ErPdBi (F4̄3m) | r2SCAN0 | isotropic shear modulus 48.3 GPa | isotropic Young's modulus 124 GPa | isotropic Poisson's ratio 0.284 | elastic constant C11 152 GPa | elastic constant C12 67.4 GPa | elastic constant C13 67.4 GPa; vs measured: Young's modulus = 110 GPa (half-Heusler, polycrystal, spark plasma sintered, PEM)
cubic Laves phase LaAl₂ (Fd3̄m) | PBE0 | isotropic shear modulus 48.0 GPa | isotropic Young's modulus 117 GPa | isotropic Poisson's ratio 0.223 | elastic constant C11 152 GPa | elastic constant C12 30.0 GPa | elastic constant C13 30.0 GPa; vs measured: C11 = 144 GPa
cubic SrTiO₃ (Pm3̄m) | LDA | isotropic shear modulus 126 GPa | isotropic Young's modulus 312 GPa | isotropic Poisson's ratio 0.242 | elastic constant C11 384 GPa | elastic constant C12 111 GPa | elastic constant C13 111 GPa; vs measured: shear modulus = 117 GPa (perovskite, isotropic aggregate), Young's modulus = 285 GPa, Poisson's ratio = 0.226 (perovskite, 298 K, Hill average of single-crystal elastic constants, ultrasonic pulse), C11 = 316 GPa (cubic perovskite), C12 = 100.64 GPa (cubic, single crystal, 298 K)
alpha-Cr₂O₃ | optB88-vdW | isotropic shear modulus 101 GPa | isotropic Young's modulus 262 GPa | isotropic Poisson's ratio 0.297 | elastic constant C11 317 GPa | elastic constant C12 136 GPa | elastic constant C13 176 GPa; vs measured: shear modulus = 129 GPa, Young's modulus = 276 GPa (possibly elevated), Poisson's ratio = 0.266 (isotropic average of measured elastic constants), C11 = 374 GPa (eskolaite, 298 K), C12 = 148 GPa (single crystal), C13 = 175 GPa (eskolaite, 298 K)
rock-salt SnTe (Fm3̄m) | r2SCAN | isotropic shear modulus 31.0 GPa | isotropic Young's modulus 75.3 GPa | isotropic Poisson's ratio 0.215 | elastic constant C11 127 GPa | elastic constant C12 2.8 GPa | elastic constant C13 2.8 GPa; vs measured: shear modulus = 20.8 GPa (isotropic average of measured elastic constants), Young's modulus = 51.2 GPa (ultrasonic pulse echo), Poisson's ratio = 0.267 (isotropic average of measured elastic constants), C11 = 112.5 GPa (298 K), C12 = 2.1 GPa (cubic, 293 K)
B1 CsH | MS2 | isotropic shear modulus 6.95 GPa | isotropic Young's modulus 16.7 GPa | isotropic Poisson's ratio 0.204 | elastic constant C11 23.3 GPa | elastic constant C12 2.5 GPa | elastic constant C13 2.5 GPa